First-principles data

crystal	space group	system	method	volume [Å³ per atom]	expt.
Sr4Te3	R-3m	-1.6% uniaxial strain along [1-100]	PBEsol	39.2	-
TeSeBr	P-1	-	r2SCAN+rVV10	31.2	-
Na2CaGe	Pmmn	-	r²SCAN	26.4	-
TaPt	P4/nmm	-	PET-OMat-S (machine-learned potential)	17.0	-
Ca2NiB10	Pbam	-	r²SCAN	10.0	-
ZrV5Cr2	I4/mmm	-	SevenNet-l3i5 (machine-learned potential)	14.0	-
YAg	Pnma	-	r²SCAN	24.7	YAg (Pm-3m): volume = 23.52 Å³/atom (diffraction)
CH6F6N3As	R-3m	under an applied pressure of 4.5 GPa	r2SCAN+rVV10	8.0	-
LaScPt2	Amm2	-	HISS	22.0	-
HfN	P63/mmc	-	PBEsol	11.4	HfN (Fm-3m): volume = 11.53 Å³/atom (diffraction)
SnGe4S2Te3	Cm	-	PBEsol	24.4	-
ZrTiGa2	Pmmm	-	r²SCAN	17.1	-
K2AgCl2F2	Cmce	-	r²SCAN	22.0	-
VNiRuRh	Pmmm	-	r²SCAN	12.6	-
Ba2CuAu2	C2/m	-	r²SCAN	29.6	-
SiGe9	Cm	-	PBEsol	22.5	-
KMn2Bi2	I4/mmm	-	r2SCAN+rVV10	28.6	-
FrI2F	P4/mmm	-	r2SCAN+rVV10	38.6	-
MgCd3S4	C2/m	-	r²SCAN	19.7	-
MgLa3Ru	Pm-3m	-	PBEsol	32.5	-
Ba2SrAs2	P-3m1	-	PBEsol	35.1	-
Pb2GeF8	C2/m	-	r²SCAN	15.6	-
CuAuZn6	P-1	-	r²SCAN	14.4	-
V2MoCr	Immm	-	PET-OMat-S (machine-learned potential)	13.4	-